DFT results

Ca3SbN [Pm-3m], temperature: 300 by PET-OMAD, anharmonic (SCPH), on a structure that the potential relaxed and DFT didn't → anharmonicity score at 300 K for classical nuclei from SCPH with an ML potential 0.19
Cr6RuSi [Pm-3] by r2SCAN → largest local spin moment inside an integration sphere 1.86 Bohr magnetons
NaMgCuSe2 [P2/c] by MACE-MPA-0 (machine-learned potential) → minimum optical phonon frequency ω_min at the Γ point (imaginary modes negative) -42.63 cm-1
CrRu6Al5 [Cmmm], ruthenium-99 Mössbauer spectra by r2SCAN → average Mössbauer isomer shift (IS) referenced to ruthenium metal -0.32 mm/s
In2SnO4 [P-3] by r2SCAN+rVV10 → volume per atom 14.3 Å³ per atom
Ge3SeS2 [P2_1/m] by r2SCAN+rVV10 → average volume of germanium atoms by Bader partitioning 18.3 Å^3, average volume of selenium atoms by Bader partitioning 26.6 Å^3, average volume of sulfur atoms by Bader partitioning 24.3 Å^3
Ga1.875Y0.125Se3 [Cc], random alloy by HSE06 → computed energy gap including spin-orbit interaction 2.12 eV, computed bowing parameter b of the energy gap 0.60 eV
TaPd [P4/nmm] by LDA → DOS within ~0.4 eV of E_F 0.542 states/eV per atom
LiTaN2 [I-42d] by PBEsol → minimum optical phonon frequency ω_min at the Γ point (imaginary modes negative) 174.4 cm-1, orientationally averaged electronic relative permittivity ε_r,∞ 6.291, mean long-wavelength refractive index 2.508, Δn (n_e − n_o) 0.279
ordered CdS0.8Se0.2 [I-4] by HSE06 → computed widest gap in the density of states around E_F 1.986 eV, computed occupied-unoccupied gap 1.986 eV
amorphous IWO (In:W = 93:7) by r2SCAN with HSE06's shift (remark: a learned potential made the glass) → computed E_g (Tauc) 2.504 eV, optical constant n at 633 nm 2.136
La6As5Te [C2/m] by r2SCAN+rVV10 → optical absorption per unit volume of a small spherical particle in water between 400 and 700 nm 9.7 μm²/μm³, optical absorption per unit volume of a small spherical particle in water between 700 and 1350 nm 1.9 μm²/μm³
WRuB [Pnma] by r2SCAN → unscreened plasma frequency 4.06 eV, r.m.s. Fermi speed 4.11 ×10⁵ m/s, product of electrical resistivity ρ and carrier mean free path λ 13.2 ×10⁻¹⁶ Ω m², minimum plasma frequency 2.47 eV, largest principal plasma frequency 5.92 eV, ρ × λ (best axis) 6.93 ×10⁻¹⁶ Ω m²
GaN1−xPx (x = 0.077) [F-43m], randomly substituted solid solution by r2SCAN → heat of formation -0.57 eV atom⁻¹
Hg2Mg4SeTe5 [P3m1] by PET-OMAD-S+D3(BJ) (machine-learned potential) → heat of formation -0.57 eV atom⁻¹
Si(001)/NiSi2(001) heterointerface with Bi atoms occupying Si sites, at a coverage of 1.69 × 10¹⁴ atoms cm⁻² by r2SCAN (remark: the Fermi level reaches a band edge; an idealized interface; this method failed its lab check) → Schottky barrier height change for electrons relative to the clean interface -0.25 eV
Ti3Sn7O20 [Cmmm], O vacancy, site 8o at 0.2 0 0.3 by HSE06 (remark: further charges may be stable) → E(+2/0) - E_VBM 2.42 eV, E_CBM - E(+2/0) 1.28 eV
Nb5Pb [Cmmm] by r2SCAN → minimum optical phonon frequency ω_min at the Γ point (imaginary modes negative) 84.42 cm-1
BaSc2S4 [Cmcm], T/K = 600 by r2SCAN → third-order force as a percentage of the second-order force for classical thermal displacements 25, four-phonon share of heat-carrying phonon scattering in per cent 13, percentage contribution of tunneling to thermal conductivity 20
Na2LiTlF6 [P2_1/c] by r2SCAN shifted to the HSE06 gap → photon energy at which the direct absorption coefficient reaches 1 μm⁻¹ 5.95 eV, computed absorption onset relative to the band gap 0.46 eV, photon energy at which the direct absorption coefficient reaches 10 μm⁻¹ 6.19 eV, direct absorption coefficient at 589 nm 0.00 per μm, maximum theoretical PV efficiency for a 0.5-micrometer-thick absorber (direct absorption only) 0.0 %
Y4ScSe4 [I4/m] by r2SCAN → main component V_zz of the EFG tensor at Se -1.03 ×10²¹ V/m², electric field gradient asymmetry η at the selenium nucleus 0.27
amorphous Zn-Ga-Zr-In-O (cation ratio Zn:Ga:Zr:In = 49:25:20:6) by r2SCAN+rVV10 (remark: a learned potential made the glass) → k_min(300 K) in the Cahill-Pohl model 0.96 W/mK, high-temperature k_min from the Cahill model 1.1 W/mK, P-wave velocity V_P 5.21 km/s, transverse elastic wave velocity 2.64 km/s
wesselsite (SrCuSi4O10) by r2SCAN → dE_g/dP 9.8 meV/GPa, computed volume deformation potential of the band gap a_V -0.94 eV, computed volume deformation potential of the minimum direct band gap -2.61 eV, volume dependence of the magnetic moment, ∂ln m/∂ln V 0.03, bulk modulus of elasticity 95.6 GPa
FePd3 [R-3m] by r2SCAN → B_0 178 GPa; vs expt.: FePd3 (atomically ordered cubic (Cu3Au type), Pm-3m): bulk modulus = 188 GPa (single crystal, high-pressure single-crystal neutron diffraction)
CsZnVP6O18 [P1] by r2SCAN+U → 300 K effective density of valence-band states N_V 7e+20 per cm³, energy separation to the next valence band of the same spin 0.06 eV, E_VBM − E_VBM(opposite spin) 1.18 eV
ZnCrN2 [Pna2_1] by r2SCAN → rms atomic displacement of zinc per Cartesian direction at 0 K 0.042 angstrom, rms atomic displacement of chromium per Cartesian direction at 0 K 0.038 angstrom, rms atomic displacement of nitrogen per Cartesian direction at 0 K 0.053 angstrom
Y2Ni2S [R-3m] by PBEsol → volume per atom 18.6 Å³ per atom
In0.5Dy0.5TaO4 [P2/c], random alloy by HSE06 (remark: 4f levels left out) → computed band gap 5.49 eV
Sr2CrO5 [C2/m] by r2SCAN with spin–orbit coupling (remark: The undoped crystal's own electrons and holes change the coefficient by 10 μV/K or more up to 10¹⁹ per cm³ at 900 K, and the second set's often at heavier doping and lower temperature too. Those values hang on the gap, and on giving electrons and holes the same relaxation time. r2SCAN usually makes a gap too narrow. HSE06 gives these bands a gap of 2.13 eV) → intrinsic conductivity normalised by the relaxation time τ at 600 K 0.00047 ×10¹⁸ per Ω m s, intrinsic conductivity normalised by the relaxation time τ at 900 K 0.023 ×10¹⁸ per Ω m s
YZn2Al [Cmcm] by r2SCAN → CIE L* 73, a* (CIELAB colour) -3, colour coordinate b* -5, CIELAB chroma C* 6
La3Ir2Ga9 [Immm] by r2SCAN → mean ε2 over 800–2500 nm (interband only, no Drude term) 40
H5NCl2 [Imm2], +3.6% shear, axes [010] and [001] by HSE06+D3 → nearest-neighbor distance averaged over all atoms 1.218 angstrom, shortest N nearest-neighbour distance 1.026 angstrom, longest center-to-vertex distance in the N coordination polyhedron 1.032 angstrom